At the r2SCAN meta-GGA level, Y2Nb2Ge2C in I4/mmm shows a colour CIELAB (L*) of 74, a colour CIELAB (a*) of 0.00, a colour CIELAB (b*) of 4 and a colour CIELAB (C*) of 4.

At the SevenNet-l3i5 (machine-learned potential) level, tetragonal platinum monosulfide (PtS) in No. 84 (+1.5% biaxial strain in the (001) plane, other dimensions held) (remark: without LO-TO splitting) shows a top optical phonon of 400 cm-1.

According to HSE06 hybrid DFT, tetragonal Zr$_{3}$Y in No. 123 has a lowest optical phonon at the zone centre (negative if imaginary) of 72.20 cm⁻¹.

At the r2SCAN+U level, hexagonal K$_{2}$Mn$_{3}$V$_{2}$O$_{11}$C in No. 176 shows a rms displacement along one axis at 298 K (K) of 0.120 Å, a rms displacement along one axis at 298 K (Mn) of 0.089 Å, a rms displacement along one axis at 298 K (V) of 0.074 Å, a rms displacement along one axis at 298 K (C) of 0.090 Å and a rms displacement along one axis at 298 K (O) of 0.105 Å.

At the r2SCAN meta-GGA level, tetragonal In$_{5}$CrSr in No. 123 shows a plasma frequency of 4.82 eV, a rms Fermi velocity of 7.61 ×10⁵ m/s, a resistivity times mean free path of 17.4 ×10⁻¹⁶ Ω m², a lowest plasma frequency of 4.64 eV, a highest plasma frequency of 5.15 eV and a resistivity times mean free path along best axis of 16.0 ×10⁻¹⁶ Ω m².

According to BEEF-vdW, rhombohedral SnCdTe$_{2}$ in No. 166 (on the lattice of PbSnTe2) has a density of states within about 0.2 eV of the Fermi level of 0.187 states/eV per atom.

According to r2SCAN meta-GGA, monoclinic RuMgY in No. 14 has an interband ε2 (0.5 eV) of 63, an interband ε2 (0.75 eV) of 38, an interband ε2 (1 eV) of 35, an interband ε2 (1.25 eV) of 29, an interband ε2 (1.5 eV) of 28 and an interband ε2 (2 eV) of 23.

At the N12 level, orthorhombic Sn$_{4}$AuRb$_{3}$(1 0 0) in No. 59 (17.7 Å film) (remark: doubtful: it includes the strain energy of another functional's geometry) shows a surface energy of 0.19 J/m2.

According to r2SCAN meta-GGA, Y2Pd3Ga4 in Cmce has a mean Bader charge (Y) of 1.65 e, a mean Bader charge (Pd) of -0.96 e and a mean Bader charge (Ga) of -0.11 e.

According to r2SCAN+rVV10, tetragonal Cs$_{2}$PoBr$_{4}$Cl$_{2}$ in No. 139 has a quadrupole coupling size (Cl) of 28.1 MHz and a highest NQR line (Cl) of 14.1 MHz.

At the r2SCAN meta-GGA level, Zn2SnSiP4 in I-4 shows a density of 4.03 g/cm³, an energy above competing phases of 9 meV/atom and a cohesive energy of 3.38 eV/atom.

According to r2SCAN meta-GGA, Fe2Sn2Si in Cmme has a volume of 17.3 Å³/atom.

At the r2SCAN meta-GGA level, La2Rh2Au in P4/mbm shows a resistivity times mean free path along worst axis of 18.8 ×10⁻¹⁶ Ω m².

At the optB88-vdW level, MgO in Fm-3m shows a longitudinal speed of sound of 9.58 km/s, a transverse speed of sound of 5.97 km/s and a Debye temperature of 923 K. In experiments on MgO (Fm-3m), the longitudinal speed of sound is 9.7 km/s (rock salt, polycrystal), the transverse speed of sound is 5.9974 km/s and the Debye temperature is 942 K (from elastic constants, from Voigt-Reuss-Hill speeds of measured elastic constants).

At the r2SCAN meta-GGA level, Hf3Cr2Ga6 in Pmmn shows a states at the Fermi level per eV per atom of its element (Hf 5d) of 0.76, a states at the Fermi level per eV per atom of its element (Cr 3d) of 0.74, a states at the Fermi level per eV per atom of its element (Ga 4s) of 0.028 and a states at the Fermi level per eV per atom of its element (Ga 4p) of 0.20.

At the r2SCAN meta-GGA level, hexagonal SnRhHf in No. 190 shows a unscreened plasma energy of free electrons of 1.89 eV, a least unscreened plasma energy over polarisations of 1.06 eV, a lowest plasmon of 16.52 eV, a sunlight absorbed by an opaque piece of 48 %, a daylight through a 10 nm film of 19 % and a width of hyperbolic range of 0.00 eV.